Calculated properties

| crystal | symmetry | theory | remark | result | experiment |
|---|---|---|---|---|---|
| MgGa2SnN4 | I-42m | DFT-PBEsol | - | elastic constant C13 127.8 GPa; elastic constant C33 223.7 GPa; elastic constant C44 115.2 GPa; Poisson's ratio (Hill average) 0.286; longitudinal speed of sound in a polycrystal 6.827 km/s; transverse speed of sound in a polycrystal 3.738 km/s | - |
| D022-type trinickel aluminide | - | HISS | doubtful: it relaxed to a cell whose proportions differ from the given one's by over 8% | elastic constant C13 195.5 GPa; elastic constant C33 215.6 GPa; elastic constant C44 144.2 GPa; Poisson's ratio (Hill average) 0.355; longitudinal speed of sound in a polycrystal 6.091 km/s; transverse speed of sound in a polycrystal 2.884 km/s | Ni3Al (Pm-3m): Poisson's ratio 0.305 (polycrystal, 298 K) |
| KBrCl2 | No. 166 | DFT (LDA) | - | elastic constant C13 11.44 GPa; elastic constant C33 44.18 GPa; elastic constant C44 9.39 GPa; Poisson's ratio (Hill average) 0.347; longitudinal speed of sound in a polycrystal 3.255 km/s; transverse speed of sound in a polycrystal 1.576 km/s | - |
| Co3Sr2Sb4 | No. 115 | DFT-PBEsol | - | elastic constant C13 48.89 GPa; elastic constant C33 101.5 GPa; elastic constant C44 35.79 GPa; largest spin moment on one atom 0.801 μB; Poisson's ratio (Hill average) 0.282; longitudinal speed of sound in a polycrystal 4.196 km/s | - |
| SrMg5P4 | P-3m1 | DFT-PBEsol | - | elastic constant C13 31.57 GPa; elastic constant C33 102.6 GPa; elastic constant C44 38.24 GPa; Poisson's ratio (Hill average) 0.262; longitudinal speed of sound in a polycrystal 6.362 km/s; transverse speed of sound in a polycrystal 3.613 km/s | - |
| TlAlAu2Ti2 | No. 115 | HSEsol+SOC | - | elastic constant C13 110.8 GPa; elastic constant C33 188.6 GPa; elastic constant C44 66.66 GPa; Poisson's ratio (Hill average) 0.324; longitudinal speed of sound in a polycrystal 4.490 km/s; transverse speed of sound in a polycrystal 2.291 km/s | - |
| AlKSe2 | No. 166 | BEEF-vdW | - | elastic constant C13 19.56 GPa; elastic constant C33 82.20 GPa; elastic constant C44 23.88 GPa; Poisson's ratio (Hill average) 0.254; longitudinal speed of sound in a polycrystal 4.508 km/s; transverse speed of sound in a polycrystal 2.588 km/s | - |
| WIr2Cu | I4/mmm | DFT-PBEsol | - | elastic constant C13 272.5 GPa; elastic constant C33 475.1 GPa; elastic constant C44 165.4 GPa; Drude plasma energy (mean over directions) 5.621 eV; Drude plasma energy (in the basal plane) 5.047 eV; Drude plasma energy (along c) 6.623 eV | - |
| La3Ba | No. 123 | BEEF-vdW | - | elastic constant C13 13.72 GPa; elastic constant C33 32.05 GPa; elastic constant C44 12.56 GPa; Poisson's ratio (Hill average) 0.260; longitudinal speed of sound in a polycrystal 2.504 km/s; transverse speed of sound in a polycrystal 1.425 km/s | - |
| ZnCd2Mg3Te6 | No. 156 | DFT-r2SCAN | - | elastic constant C13 26.08 GPa; elastic constant C33 72.36 GPa; elastic constant C44 12.14 GPa; Poisson's ratio (Hill average) 0.338; longitudinal speed of sound in a polycrystal 3.560 km/s; transverse speed of sound in a polycrystal 1.762 km/s | - |
| Pd3V | No. 194 | DFT-r2SCAN | - | elastic constant C13 119.3 GPa; elastic constant C33 325.4 GPa; elastic constant C44 44.16 GPa; largest spin moment on one atom 1.414 μB; Poisson's ratio (Hill average) 0.342; longitudinal speed of sound in a polycrystal 4.935 km/s | Pd3V (I4/mmm): longitudinal speed of sound 5.14 km/s (by ultrasonic measurement, on a polycrystal) |
| W3Fe5 | No. 155 | DFT-PBEsol | - | elastic constant C13 183.9 GPa; elastic constant C33 365.7 GPa; elastic constant C44 128.4 GPa; largest spin moment on one atom 1.397 μB; Poisson's ratio (Hill average) 0.300; longitudinal speed of sound in a polycrystal 5.310 km/s | - |
| ZnPbSe2 | No. 160 | DFT (LDA) | - | elastic constant C13 28.33 GPa; elastic constant C33 86.40 GPa; elastic constant C44 12.65 GPa; Poisson's ratio (Hill average) 0.334 | - |
| Al3In2Sc3N8 | No. 156 | DFT-PBEsol | - | elastic constant C13 118.4 GPa; elastic constant C33 225.3 GPa; elastic constant C44 54.01 GPa; Poisson's ratio (Hill average) 0.334 | - |
| AlTlIr4Mn2 | No. 123 | DFT-r2SCAN | not the ground state | elastic constant C13 208.0 GPa; elastic constant C33 236.2 GPa; elastic constant C44 101.5 GPa; largest spin moment on one atom 4.134 μB; orbital moment of the most magnetic element 0.078 μB; Poisson's ratio (Hill average) 0.373 | - |
| AgScGeO4 | I-4 | DFT-PBEsol | - | elastic constant C13 58.46 GPa; elastic constant C33 74.64 GPa; elastic constant C44 14.64 GPa; Poisson's ratio (Hill average) 0.405; longitudinal speed of sound in a polycrystal 4.332 km/s; transverse speed of sound in a polycrystal 1.729 km/s | - |
| AlRh2Mo | No. 123 | DFT-HSE06 | - | elastic constant C13 177.9 GPa; elastic constant C33 407.6 GPa; elastic constant C44 178.9 GPa; Poisson's ratio (Hill average) 0.251; longitudinal speed of sound in a polycrystal 6.864 km/s; transverse speed of sound in a polycrystal 3.959 km/s | - |
| Ti2Ge3C5 | No. 156 | DFT-PBEsol | - | elastic constant C13 112.4 GPa; elastic constant C33 283.3 GPa; elastic constant C44 72.45 GPa; Poisson's ratio (Hill average) 0.284; longitudinal speed of sound in a polycrystal 7.639 km/s; transverse speed of sound in a polycrystal 4.194 km/s | - |
| CaBa3Se4 | No. 123 | DFT-r2SCAN | - | elastic constant C13 14.91 GPa; elastic constant C33 93.20 GPa; elastic constant C44 17.75 GPa; Poisson's ratio (Hill average) 0.251; longitudinal speed of sound in a polycrystal 3.973 km/s; transverse speed of sound in a polycrystal 2.291 km/s | - |
| chalcopyrite-type LiPN2 | - | DFT-PBEsol | - | elastic constant C13 118.3 GPa; elastic constant C33 204.0 GPa; elastic constant C44 153.9 GPa; Poisson's ratio (Hill average) 0.214; longitudinal speed of sound in a polycrystal 9.605 km/s; transverse speed of sound in a polycrystal 5.794 km/s | - |
| Ni8Co2MnFe | No. 162 | DFT-PBEsol | - | elastic constant C13 122.1 GPa; elastic constant C33 422.8 GPa; elastic constant C44 89.28 GPa; highest zone-centre vibration of the computed cell 306.1 cm⁻¹; largest spin moment on one atom 2.735 μB; Poisson's ratio (Hill average) 0.294 | - |
| CuFeAg2As2O8 | No. 81 | DFT-r2SCAN | - | elastic constant C13 51.73 GPa; elastic constant C33 39.88 GPa; elastic constant C44 18.96 GPa; largest spin moment on one atom 3.609 μB; Poisson's ratio (Hill average) 0.342; longitudinal speed of sound in a polycrystal 4.144 km/s | - |
| Cu2PtCa | No. 160 | DFT-PBEsol | - | elastic constant C13 19.40 GPa; elastic constant C33 98.08 GPa; elastic constant C44 13.66 GPa; Poisson's ratio (Hill average) 0.300; longitudinal speed of sound in a polycrystal 3.669 km/s; transverse speed of sound in a polycrystal 1.961 km/s | - |
| Li2SnI6 | R-3 | DFT (LDA) | - | elastic constant C13 11.93 GPa; elastic constant C33 32.37 GPa; elastic constant C44 8.73 GPa; Poisson's ratio (Hill average) 0.274 | - |
| titanium monotelluride | No. 187 | DFT-PBEsol | - | elastic constant C13 77.37 GPa; elastic constant C33 217.1 GPa; elastic constant C44 107.4 GPa; Poisson's ratio (Hill average) 0.227; longitudinal speed of sound in a polycrystal 5.167 km/s; transverse speed of sound in a polycrystal 3.072 km/s | - |
| CsSrP | P4/nmm | DFT (LDA) | - | elastic constant C13 17.18 GPa; elastic constant C33 41.73 GPa; elastic constant C44 5.01 GPa; Poisson's ratio (Hill average) 0.321; longitudinal speed of sound in a polycrystal 3.078 km/s; transverse speed of sound in a polycrystal 1.580 km/s | - |